First-principles data

formula; symmetry; case; method; result; experiment
cubic AuTi₃N; Pm-3m; -; GGA-PBEsol; volume 13.7 Å³ per atom; -
rhombohedral Sn₂NaKO₃; R32; -; a learned potential, harmonic, on a structure that the potential relaxed and DFT didn't; "lowest optical phonon at Γ (negative if imaginary) by a learned potential 86 cm⁻¹; highest phonon at Γ without the LO shift by a learned potential 666 cm⁻¹; lowest phonon among the waves that double the cell (negative if imaginary) by a learned potential 56 cm⁻¹; most imaginary phonon (negative, or 0 if there is none) by a learned potential 0 cm⁻¹; top of the phonon spectrum by a learned potential 719 cm⁻¹; mean phonon frequency by a learned potential 242 cm⁻¹"; -
cubic CrV₂Ti; F-43m; -; GGA-PBE; "density 6.10 g/cm³; energy above competing phases 103 meV/atom; cohesive energy 4.98 eV/atom; states at Fermi level 1.64 per eV per atom"; -
chalcopyrite GaCuTe₂; -; -; PET-OMAD-S (machine-learned potential); "elastic constant C44 30.81 GPa; Poisson's ratio (Hill average) 0.315; longitudinal speed of sound in a polycrystal 3.724 km/s; transverse speed of sound in a polycrystal 1.935 km/s; elastic Debye temperature 215.1 K"; longitudinal speed of sound = 3.985 km/s (polycrystal, ultrasonic pulse-echo), transverse speed of sound = 2.12 km/s (by ultrasonic pulses), Debye temperature = 183 K (chalcopyrite)
trigonal SnPd₂AgSe₄; P-3m1; -; r²SCAN; energy of formation -0.23 eV per atom; -
trigonal B₈P₇N; P3m1; -; PET-OMAD-S (machine-learned potential); energy of formation -0.39 eV per atom; -
tetragonal HfSr₂GeO₆; I4/m; -; r²SCANh; energy of formation -3.09 eV per atom; -
orthorhombic ZnBeC₂N₄; C222; -; HSE; volume 11.2 Å³ per atom; -
fcc Ir; -; +3% biaxial strain in (001), no Poisson relaxation; GFN1-xTB (tight binding); "energy relative to the unstrained cell 41.10 meV/atom; mean in-plane stress, positive in tension 12.33 GPa"; -
trigonal Al₂ThGe₂; P-3m1; -; r²SCAN; "density 6.58 g/cm³; energy above competing phases 13 meV/atom; cohesive energy 4.57 eV/atom; states at Fermi level 0.44 per eV per atom"; -
WOBr3; Immm; -; PBEsol, of the electrons alone, at long wavelengths; "refractive index 2.567; birefringence 0.841"; -
trigonal Be₄FeMn; P-3m1; -; PET-OMat, quasi-harmonic to first order (on a structure that the potential relaxed and DFT didn't); "mean linear thermal expansion at 300 K by a learned potential 11.6 10⁻⁶/K; mean linear thermal expansion from 300 to 1000 K by a learned potential 14.4 10⁻⁶/K; mean Grüneisen parameter at 300 K by a learned potential 1.54; thermal expansion along a at 300 K by a learned potential 12.5 10⁻⁶/K; thermal expansion along b at 300 K by a learned potential 12.5 10⁻⁶/K; thermal expansion along c at 300 K by a learned potential 9.7 10⁻⁶/K"; -